CuSbTeSe (Pnma) by HSE06+D3 -> volume 24.8 Å³/atom
Cd2NiMnO4 (P2/c) by r²SCAN+U -> volume 11.5 Å³/atom
C11H10N2O (Cc) by r²SCAN+rVV10 -> volume 8.6 Å³/atom [measured: volume = 9.09 Å³/atom (273 K, diffraction)]
Se0.938Fe0.062O2 (P42/mbc), disordered solid solution by r²SCAN+rVV10 (remark: The cell didn't keep the structure that is given, since its atoms moved up to 1.2 Å from their sites and it was strained by 5%, so its values are those of a distorted form) -> volume 14.4 Å³/atom
Hf5Ge4 (Pnma) by r2SCAN -> volume 18.6 Å³/atom
Bi2CdS4 (C2/m) by PBEsol -> volume 23.9 Å³/atom
Ta0.75Zr0.25Ir3 (Pm-3m), disordered solid solution by r2SCAN -> volume 15.0 Å³/atom
SnS (Pm-3m) by PET-MAD-S 1.6 (machine-learned potential) -> volume 21.9 Å³/atom [measured: SnS (Pnma): volume = 24.54 Å³/atom (diffraction)]
YPd (Cmcm) by r2SCAN -> volume 22.3 Å³/atom
BaMg2P2 (I4/mmm) by r2SCAN -> volume 24.0 Å³/atom
Ag4Sn3Se8 (R-3m) by PBEsol -> volume 24.2 Å³/atom
AgSnSi2Te6 (C2/c) by r²SCAN+rVV10 -> volume 31.3 Å³/atom
CuInAl3GaSe8 (R3m) by r2SCAN -> volume 22.0 Å³/atom
TiAg3 (P63/mmc), +1% biaxial strain in the (0001) plane by MACE-MPA-0 (machine-learned potential) -> volume 17.8 Å³/atom
BeSe2 (Pnnm), at 6 GPa by r2SCAN -> volume 16.6 Å³/atom
Ga3NPAs (P3m1), at 15 GPa by PET-OMat-S (machine-learned potential) -> volume 16.2 Å³/atom
wurtzite InN by PBEsol -> volume 15.5 Å³/atom [measured: volume = 15.39 Å³/atom (diffraction)]
C14 TiCr2, at 6 GPa by PET-MAD-S 1.6 (machine-learned potential) -> volume 12.9 Å³/atom [measured: TiCr2 (P63/mmc) at ambient pressure: volume = 14.05 Å³/atom (diffraction)]
RaGa2H6 (R3m) by HSE06+D3(BJ) -> volume 15.9 Å³/atom
CsNa2Sb (Fm-3m) by r2SCAN -> volume 32.9 Å³/atom
Pt3Al (Fm-3m) by optPBE-vdW -> volume 15.7 Å³/atom
CrTa3Se8 (P-6m2) by r²SCAN+rVV10 -> volume 21.7 Å³/atom
La2YB10O19 (C2) by r2SCAN -> volume 10.4 Å³/atom
Ba3Sn9Bi2 (Immm) by r2SCAN -> volume 32.8 Å³/atom
Ag6CdGa (P4/mmm) by r²SCAN+SOC -> volume 17.4 Å³/atom
CrTa2O5N (Cm) by r²SCAN+U -> volume 11.2 Å³/atom
ZrO2 (C2/c), no spin by r2SCAN -> volume 15.3 Å³/atom [measured: ZrO2 (P21/c): volume = 11.73 Å³/atom (298 K, diffraction)]
CdZnSe2 (P3m1), -3.6% biaxial strain in the (0001) plane by r2SCAN -> volume 24.4 Å³/atom
MoNi3Cu4 (P-4m2) by r2SCAN -> volume 11.6 Å³/atom
ScZr2Rh9 (P4/mmm) by r2SCAN -> volume 15.1 Å³/atom
Ti2W2GeSi (P4mm) by PBEsol -> volume 15.6 Å³/atom
LiInSi2O6 pyroxene by HSE06 -> volume 11.3 Å³/atom [measured: volume = 11.19 Å³/atom (diffraction)]